P2/c NiWO$_4$(010)/R-3 MnTiO$_3$(0001) junction by r2SCAN+rVV10 with HSE06 band edges => valence band lineup (film measured from the substrate) -1.46 eV, conduction band lineup (film measured from the substrate) -0.93 eV
Na$_3$PuO$_4$(OH)$_2$ (space group Fdd2, no. 43) by r2SCAN meta-GGA => net spin moment 0.08 Bohr magnetons per atom
CsMgScF6 (space group Imma) by r2SCAN meta-GGA => stiffness coefficient c$_{44}$ 30.6 GPa, stiffness coefficient c$_{55}$ 36.8 GPa, stiffness coefficient c$_{66}$ 30.2 GPa
(111)-oriented Mn$_2$VAl surface (space group Fm-3m, no. 225), outermost layer half a layer of V, subsurface Mn by r2SCAN meta-GGA => local magnetic moment of the topmost V atoms 2.39 μ_B, local magnetic moment of the topmost Mn atoms 3.65 μ_B
Ca$_2$Pt$_3$AuGa$_4$ (space group P-4m2, no. 115) by r2SCAN meta-GGA => number of electrons in occupied 5d states per Pt atom 9.1, occupied Pt 5d band center relative to the Fermi level -3.58 eV, number of electrons in occupied 5d states per Au atom 9.6, occupied Au 5d band center relative to the Fermi level -5.31 eV, number of electrons in occupied 4s states per Ga atom 1.3, occupied Ga 4s band center relative to the Fermi level -6.82 eV
BaLa$_2$TiN$_4$ (space group Cmcm, no. 63) by r2SCAN meta-GGA => EFG V$_{zz}$ (Ba) 9.68 ×10²¹ V/m², η$_Q$(Ba) 0.65, Ba quadrupolar coupling constant C$_Q$ (absolute value) 55.2 MHz, highest Ba NQR frequency 29.5 MHz, EFG V$_{zz}$ (La) 0.89 ×10²¹ V/m², η$_Q$(La) 0.85
Cs2Pd2Au (space group R-3m) by r2SCAN+rVV10 => T$_{vis}$ of a 10 nm film 67 %, hyperbolic bandwidth 0.00 eV, absorptive part ε$_2$ of the interband dielectric function averaged from 800 to 2500 nm 7.8
BiSeBr (space group Pnma), at 300 K by r2SCAN+rVV10 => phononic part of the thermal conductivity 1.0 W/m-K, isotope-pure lattice thermal conductivity (LTC) 1.1 W/m-K, lattice thermal conductivity at a crystallite size of 100 nm 0.83 W/m-K, lattice contribution to the thermal diffusivity 0.77 mm²/s, constant-volume heat capacity 1.36 MJ/(m³ K), heat-capacity-weighted relative anharmonic linewidth (% of phonon frequency) 3.2
Lu$_2$Te$_3$ (space group Fddd, no. 70), V$_\text{Lu}$[0] defect (site 2 of 2), periodic cell with 40 atoms by r2SCAN meta-GGA => average nearest-neighbor outward relaxation at the defect site 0.006 Å, largest displacement magnitude among host-lattice atoms 0.107 Å
CsNaZn$_2$P$_2$ (space group P4mm, no. 99) by r2SCAN0 => calculated band gap 2.03 eV
Cs$_2$MgSnS$_4$ (space group I-4, no. 82) by r2SCAN+rVV10 => EFG V$_{zz}$ (S) 13.7 ×10²¹ V/m², η$_Q$(S) 0.05, S quadrupolar coupling constant C$_Q$ (absolute value) 22.9 MHz, highest S NQR frequency 11.5 MHz
Cs3Rb3Te2Se4 (space group P-62m) by r2SCAN+rVV10 => CBM effective mass 0.29 m₀
Sc3RhCo2 (space group P4/mmm), (101) surface, 11.8 Å film by N12 => vacuum work function 3.16 eV
InScCu$_2$O$_2$Te$_2$ (space group P4mm, no. 99) by HSE06 hybrid DFT (remark: without LO-TO splitting) => highest Γ-point phonon frequency 502 cm⁻¹
triclinic CuWO$_4$ by optB88-vdW (remark: in its own antiferromagnetic order) => net spin moment 0.00 Bohr magnetons per atom
Cs$_2$MnSe$_2$ (space group Ibam, no. 72) by HSE06 hybrid DFT => clamped-ion dielectric permittivity ε(∞) 3.95, refr. index 1.99, n$_{max}$ − n$_{min}$ 0.160, sub-gap reflectivity R 0.109, α$_{el}$ 21.1 Å³ per formula unit
Cu2HgSiS4 (space group I-42m), at 300 K by r2SCAN meta-GGA => phononic part of the thermal conductivity 1.4 W/m-K, isotope-pure lattice thermal conductivity (LTC) 1.5 W/m-K, lattice thermal conductivity at a crystallite size of 100 nm 1.0 W/m-K, lattice contribution to the thermal diffusivity 0.75 mm²/s, constant-volume heat capacity 1.92 MJ/(m³ K), heat-capacity-weighted relative anharmonic linewidth (% of phonon frequency) 4.4
Ba$_2$Y$_2$Zn$_8$O$_{13}$ (space group Cm, no. 8) by HSE06 hybrid DFT => calculated band gap 3.21 eV
Zn$_2$GaV$_3$O$_{11}$ (space group P-1, no. 2) by r2SCAN meta-GGA => energy offset between the first and second valence bands 0.01 eV
MoCr$_2$Ge (space group Ama2, no. 40) by DFT (PBEsol) => DOS near E$_F$ (about ±0.2 eV) 0.709 states/eV per atom
Cr$_2$O$_3$ (space group R-3c, no. 167) by rVV10 => C33 320 GPa, C44 138 GPa, C66 89.9 GPa; vs expt.: C33 = 362 GPa (single crystal), C44 = 159 GPa (single crystal)
Rb$_3$Ir$_2$H$_9$ (space group P6$_3$/mmc, no. 194) by r2SCAN meta-GGA => ρ 4.70 g/cc, decomposition energy (negative if stable) -21 meV per atom, cohesive energy 3.07 eV/atom
(20-21)-oriented LaRu$_3$B$_2$ surface (space group P6/mmm, no. 191) by r2SCAN meta-GGA => γ$_{surf}$ 1.94 J/m2
chalcopyrite GaAlP$_2$ by DFT (PBEsol) => formation energy from the elements -0.49 eV/atom